Simulation summary

dolomite-type B2CrLuO6 was studied in r2SCAN+U, where its mean atomic volume equals 10 Å^3/atom. MgP2Zn2 (space group P-3m1) was studied in r2SCAN+rVV10, where its mean atomic volume equals 17 Å^3/atom. Within DFT (PBE), K2S3 (space group Cmc21) is found to have a mean atomic volume of 28 Å^3/atom. As measured, K2S3 (Cmc21) has a volume of 27.08 Å³/atom (diffraction). Within DFT (PBE), B4Os3Ta5 (space group Pmmm) is found to have a mean atomic volume of 13 Å^3/atom. Within DFT (PBE), LiFe3O5 (space group P21) is found to have a mean atomic volume of 14 Å^3/atom. defect chalcopyrite CdGa2S4 (space group I-4) was studied in DFT (PBE), where its mean atomic volume equals 24 Å^3/atom. Experimentally, CdGa2S4 (I-4) has a volume of 22.37 Å³/atom (diffraction). Hf2Ni (space group I4/mcm) was studied in DFT-LDA, where its mean atomic volume equals 17 Å^3/atom. Experiment gives it a volume of 17.95 Å³/atom (diffraction). KGa2 (space group Imma) was studied in r2SCAN meta-GGA, where its mean atomic volume equals 24 Å^3/atom. ClCr2Te2 (space group Pnma) was studied in r2SCAN+rVV10, where its mean atomic volume equals 24 Å^3/atom. Within r2SCAN meta-GGA, C2SiTa (space group P3m1) is found to have a mean atomic volume of 12 Å^3/atom. Br2F2Mo (space group Cmce) was studied in r2SCAN+rVV10, where its mean atomic volume equals 23 Å^3/atom. Within r2SCAN meta-GGA, MgTiB4 (space group P6/mmm) is found to have a mean atomic volume of 9 Å^3/atom.